Simulation summary

orthorhombic lanthanum lutetium oxide, (001) plane strained biaxially by +2%, remaining dimensions unchanged
functional: ωB97X
theoretical lowest direct band-gap energy E_dir: 11.17 eV
lab value: LaLuO3 (Pnma): optical gap 5.6 eV (at an unstated temperature, on a single crystal)

hexagonal Ga2S3 (P61), -1% biaxial strain in the (11-20) plane
functional: HSEsol
theoretical lowest direct band-gap energy E_dir: 2.888 eV
lab value: unstrained Ga2S3 (Cc): band gap 3.2 eV

C10H8N2O2Se (P-1)
functional: HSE06+D3(BJ)
theoretical lowest direct band-gap energy E_dir: 3.263 eV

Ge10H16O5 (P1), at a pressure of 2 GPa
functional: HSE06+D3
theoretical lowest direct band-gap energy E_dir: 4.130 eV

ordered In0.25Al0.75P (Amm2)
functional: r2SCAN0
theoretical lowest direct band-gap energy E_dir: 3.033 eV

Zn2BeSe2Te (P3m1), +1.5% biaxial strain parallel to (10-10)
functional: GLLB-SC
theoretical lowest direct band-gap energy E_dir: 1.028 eV

CdNaAsO4 (I-4), fixed NaZnAsO4 cell
functional: MVS
theoretical lowest direct band-gap energy E_dir: 3.790 eV

HfK2Cl2I4 (C2/m), -1.2% uniaxial deformation along [001]
functional: RS-DDH
theoretical lowest direct band-gap energy E_dir: 4.007 eV

CH4P2S (P2_12_12), at a pressure of 0.5 GPa
functional: HSE12s
theoretical lowest direct band-gap energy E_dir: 2.444 eV

In2Si2S3O3 (P1), -1% uniaxial deformation along [001]
functional: mTASK
theoretical lowest direct band-gap energy E_dir: 2.966 eV

BiTa2K3O9 (P-3m1)
functional: DFT-PBEsol
theoretical lowest direct band-gap energy E_dir: 1.791 eV

Mg2Ba2O2SeTe (P3m1)
functional: HISS
theoretical lowest direct band-gap energy E_dir: 3.364 eV